First-principles data

1. NaCaAlF₆·H₂O in #15: r²SCAN ΔE_hull 0.0 meV atom⁻¹, cohesive energy 4.77 eV per atom, ρ 3.01 g/cc; vs expt.: density = 2.98 g/cm³ (pachnolite, measured specific gravity)
2. KHg2RhBr8 in P-1: r²SCAN+rVV10 ΔE_hull 33 meV atom⁻¹, cohesive energy 2.44 eV per atom, ρ 5.58 g/cc, ΔHf (incl. SOC) -0.758 eV per atom
3. Br2 Nb1 Se2 in #2: r²SCAN+rVV10 ΔE_hull 0.0 meV atom⁻¹, cohesive energy 3.93 eV per atom, ρ 5.23 g/cc
4. Bi2 O4 Ra1 in #12: r²SCAN+rVV10 ΔE_hull 0.0 meV atom⁻¹, cohesive energy 4.41 eV per atom, ρ 8.58 g/cc, ΔHf (incl. SOC) -1.716 eV per atom
5. PSI in P212121: r²SCAN+rVV10 ΔE_hull 6 meV atom⁻¹, cohesive energy 2.84 eV per atom, ρ 3.62 g/cc, ΔHf (incl. SOC) -0.140 eV per atom
6. β-BiF₃: r²SCAN ΔE_hull 0.0 meV atom⁻¹, cohesive energy 3.84 eV per atom, ρ 7.94 g/cc, ΔHf (incl. SOC) -2.456 eV per atom; vs expt.: formation enthalpy = -899.6 kJ/mol (solution calorimetry); BiF3 (phase not stated): cohesive energy = 3.47 eV per atom (heats of formation), density = 8.3 g/cm³
7. Ca1 N2 Si1 in #64: r²SCAN ΔE_hull 67 meV atom⁻¹, cohesive energy 5.46 eV per atom, ρ 3.18 g/cc
8. Fr1 I2 Rb1 in #166: r²SCAN+rVV10 ΔE_hull 32 meV atom⁻¹, ρ 4.33 g/cc, ΔHf (incl. SOC) -1.683 eV per atom
9. Bi1 O3 Sc1 in #14: r²SCAN ΔE_hull 57 meV atom⁻¹, cohesive energy 5.48 eV per atom, ρ 7.16 g/cc, ΔHf (incl. SOC) -2.427 eV per atom
10. Fr2 Ni3 Se4 in #69: r²SCAN+rVV10 ΔE_hull 0.0 meV atom⁻¹, ρ 6.40 g/cc, ΔHf (incl. SOC) -0.750 eV per atom
11. O7 P2 Pb1 Tl2 in #155: r²SCAN ΔE_hull 49 meV atom⁻¹, cohesive energy 4.71 eV per atom, ρ 6.45 g/cc, ΔHf (incl. SOC) -1.846 eV per atom
12. I2 O4 Pb3 Te1 in #38: r²SCAN ΔE_hull 0.0 meV atom⁻¹, cohesive energy 3.60 eV per atom, ρ 7.79 g/cc, ΔHf (incl. SOC) -1.041 eV per atom; vs expt.: I2 O4 Pb3 Te1 (tetragonal): density = 7.73 g/cm³ (powder, X-ray density)
13. Cs2Te2 in Pbam: r²SCAN+rVV10 ΔE_hull 0.0 meV atom⁻¹, cohesive energy 2.74 eV per atom, ρ 4.94 g/cc, ΔHf (incl. SOC) -1.100 eV per atom
14. Ca1 Ce2 Rb2 Se6 in #12: r²SCAN+rVV10 ΔE_hull 54 meV atom⁻¹, cohesive energy 4.47 eV per atom, ρ 4.31 g/cc
15. At3 Br3 Ce2 in #174: r²SCAN+rVV10 ΔE_hull 12 meV atom⁻¹, ρ 6.71 g/cc
16. CsTl2AgBr4 in Cmcm: r²SCAN+rVV10 ΔE_hull 41 meV atom⁻¹, cohesive energy 2.89 eV per atom, ρ 5.53 g/cc, ΔHf (incl. SOC) -1.026 eV per atom
17. ThCl4 in I41/amd: r²SCAN+rVV10 ΔE_hull 14 meV atom⁻¹, cohesive energy 4.89 eV per atom, ρ 4.60 g/cc, ΔHf (incl. SOC) -2.574 eV per atom; vs expt.: cohesive energy = 4.75 eV per atom (heats of formation), density = 4.59 g/cm³ (tetragonal, 298 K), formation enthalpy = -285 kcal/mol, or -2.47 eV/atom (298 K)
18. I1 Li1 O6 Pb2 in #12: r²SCAN ΔE_hull 0.0 meV atom⁻¹, cohesive energy 3.64 eV per atom, ρ 8.30 g/cc, ΔHf (incl. SOC) -1.007 eV per atom
19. C12H11N3O3 in P-1: r²SCAN+rVV10 ΔE_hull 288 meV atom⁻¹, cohesive energy 5.02 eV per atom, ρ 1.47 g/cc
20. Hg2 O6 Pd1 Pu1 in #12: r²SCAN ΔE_hull 103 meV atom⁻¹, cohesive energy 3.82 eV per atom, ρ 10.17 g/cc
21. Br1 Cl2 Tl3 in #71: r²SCAN+rVV10 ΔE_hull 40 meV atom⁻¹, cohesive energy 2.95 eV per atom, ρ 6.32 g/cc, ΔHf (incl. SOC) -1.001 eV per atom
22. Ba2 F2 Ge1 Te2 in #115: r²SCAN+rVV10 ΔE_hull 97 meV atom⁻¹, cohesive energy 4.54 eV per atom, ρ 5.28 g/cc, ΔHf (incl. SOC) -2.356 eV per atom
23. Cs1 Cu1 S1 in #63: r²SCAN+rVV10 ΔE_hull 0.0 meV atom⁻¹, cohesive energy 3.55 eV per atom, ρ 3.88 g/cc
24. Cd2 Pb1 Rb2 Se4 in #12: r²SCAN+rVV10 ΔE_hull 7 meV atom⁻¹, cohesive energy 3.00 eV per atom, ρ 5.52 g/cc, ΔHf (incl. SOC) -0.951 eV per atom
25. Cr2 Cu2 O7 in #15: r²SCAN+U ΔE_hull 72 meV atom⁻¹, ρ 4.01 g/cc
26. Cs2 H6 Li1 Ru1 in #164: r²SCAN ΔE_hull 52 meV atom⁻¹, cohesive energy 2.63 eV per atom, ρ 3.66 g/cc
27. Ba1 S2 Sn1 in #14: r²SCAN+rVV10 ΔE_hull 0.0 meV atom⁻¹, cohesive energy 4.49 eV per atom, ρ 4.62 g/cc, ΔHf (incl. SOC) -1.527 eV per atom; vs expt.: density = 4.65 g/cm³ (monoclinic, calculated from X-ray cell)
28. Cl2 F1 In1 V1 in #123: r²SCAN+U ΔE_hull 66 meV atom⁻¹, ρ 4.02 g/cc
29. Rb2CaP4O12 in I-4: r²SCAN ΔE_hull 1 meV atom⁻¹, cohesive energy 5.28 eV per atom, ρ 3.09 g/cc
30. Ac2 I2 Si1 in #166: r²SCAN+rVV10 ΔE_hull 0.0 meV atom⁻¹, cohesive energy 4.44 eV per atom, ρ 5.94 g/cc, ΔHf (incl. SOC) -1.344 eV per atom
31. In5 Sb3 Sn1 Te1 in #1: r²SCAN+rVV10 ΔE_hull 10 meV atom⁻¹, cohesive energy 2.96 eV per atom, ρ 5.60 g/cc, ΔHf (incl. SOC) -0.199 eV per atom
32. Cr1 F8 Mn2 Sr1 in #65: r²SCAN+U ΔE_hull 78 meV atom⁻¹, ρ 3.78 g/cc